First-principles data

BaRh2 (Fd-3m) was studied in DFT (r2SCAN), where its isochoric heat capacity C$_V$ at T = 50 K equals 40.5 J/(mol K), its isochoric heat capacity C$_V$ at T = 100 K equals 62.7 J/(mol K), its isochoric heat capacity C$_V$ at T = 200 K equals 71.4 J/(mol K), its isochoric heat capacity C$_V$ at T = 298 K equals 73.2 J/(mol K), its isochoric heat capacity C$_V$ at T = 600 K equals 74.4 J/(mol K) and its isochoric heat capacity C$_V$ at T = 1000 K equals 74.7 J/(mol K).
Within DFT (r2SCAN), Zr2AuGa (P4/mmm) is found to have an energy above the ground-state hull of 122 meV per atom, an energy of cohesion of 4.95 eV per atom, a density of states at the Fermi energy of 0.93 per eV per atom, a bare linear specific-heat coefficient γ$_b$ of 8.72 mJ/(mol K²), a ρ of 9.76 g/cm3 and a spin-orbit-corrected formation energy per atom of -0.565 eV per atom.
When SrWO4 (I41/a) is measured, the linear thermal expansion coefficient is 8.61 10⁻⁶/K (in the basal plane, 303.15 to 773.15 K, dilatometry along a), the heat capacity is 125.5 J/(mol K) (298 K) and the standard entropy is 133.9 J/(mol K) (298 K). Within DFT (r2SCAN), scheelite SrWO4 (I41/a) is found to have an isotropically averaged linear thermal expansion coefficient (TEC) at 300 K of 11.41 ppm/K, an average Grüneisen parameter at 300 K of 1.167, an isobaric heat capacity C$_p$ at T = 300 K of 115.74 J/(mol K) and an entropy at 298.15 K of 138.18 J/(mol K).
Experimentally, Ti3Ir (Pm-3n) has a Sommerfeld coefficient of 22.48 mJ/(mol K²) (from the heat capacity, on a polycrystal). A15 Ti$_3$Ir (Pm$\bar{3}$n) was studied in PBEsol+DMFT, where its γ equals 18.944 mJ/(mol K²).
Within PBEsol+DMFT, Ni$_5$Ag$_2$Sb (I4/mmm) is found to have a γ of 22.824 mJ/(mol K²).
Ca3UPu2N6 (C2/m) was studied in DFT (r2SCAN), where its energy above the ground-state hull equals 11 meV per atom, its energy of cohesion equals 5.44 eV per atom, its density of states at the Fermi energy equals 0.26 per eV per atom, its bare linear specific-heat coefficient γ$_b$ equals 7.2 mJ/(mol K²), its ρ equals 8.47 g/cm3 and its spin-orbit-corrected formation energy per atom equals -1.559 eV per atom.
Within DFT (r2SCAN), CeScSi (I4/mmm) is found to have an energy above the ground-state hull of 4 meV per atom, an energy of cohesion of 4.88 eV per atom, a density of states at the Fermi energy of 1.01 per eV per atom, a bare linear specific-heat coefficient γ$_b$ of 7.17 mJ/(mol K²) and a ρ of 4.77 g/cm3.
Experiment gives BaSi2 (Pnma) a linear thermal expansion coefficient of 8.2 10⁻⁶/K (293 to 923 K). Within DFT (r2SCAN), cubic BaSi$_2$ is found to have an isotropically averaged linear thermal expansion coefficient (TEC) at 300 K of 11.38 ppm/K, an average Grüneisen parameter at 300 K of 1.314, an isobaric heat capacity C$_p$ at T = 300 K of 69.57 J/(mol K) and an entropy at 298.15 K of 96.09 J/(mol K).
Within PBEsol+DMFT, Y$_3$Pd$_2$Ga (P4/mmm) is found to have a γ of 8.340 mJ/(mol K²).
CoGa$_2$Al$_6$ (0 0 1) (Immm) (6.2 Å slab) was studied in PBEsol+DMFT, where its γ equals 9.270 mJ/(mol K²).
As measured, PrB6 (Pm-3m) has a density of 4.84 g/cm³ (cubic, 298 K). Within DFT (r2SCAN), PrB6 (Pm-3m) is found to have an energy above the ground-state hull of 0.0 meV per atom, a density of states at the Fermi energy of 0.10 per eV per atom, a bare linear specific-heat coefficient γ$_b$ of 1.68 mJ/(mol K²) and a ρ of 4.81 g/cm3.
Within DFT (r2SCAN), amorphous W–Nb (64 at.% W and 36 at.% Nb) (remark: a learned potential made the glass; some cells are partly ordered) is found to have a DOS at E$_F$ of 0.78 per eV per atom and a bare electronic specific heat coefficient of 2.2 ×10⁻⁴ k_B/K per atom.
Within DFT (r2SCAN), Ca3AuO (Pm-3m) is found to have an energy above the ground-state hull of 79 meV per atom, an energy of cohesion of 4.10 eV per atom, a density of states at the Fermi energy of 0.36 per eV per atom, a bare linear specific-heat coefficient γ$_b$ of 4.30 mJ/(mol K²), a ρ of 5.19 g/cm3 and a spin-orbit-corrected formation energy per atom of -1.613 eV per atom.
Ti$_4$AlSb (C2/m) was studied in PBEsol+DMFT, where its γ equals 15.270 mJ/(mol K²).
Co2NiCu (P21/m) (+1.5% uniaxial strain along [100]) was studied in PBEsol+DMFT, where its γ equals 76.56 mJ/(mol K²).
Y$_6$Ni$_2$Cu (Immm) was studied in DFT (r2SCAN), where its energy above the ground-state hull equals 33 meV per atom, its energy of cohesion equals 4.41 eV per atom, its density of states at the Fermi energy equals 0.87 per eV per atom, its bare linear specific-heat coefficient γ$_b$ equals 18.36 mJ/(mol K²) and its ρ equals 5.44 g/cm3.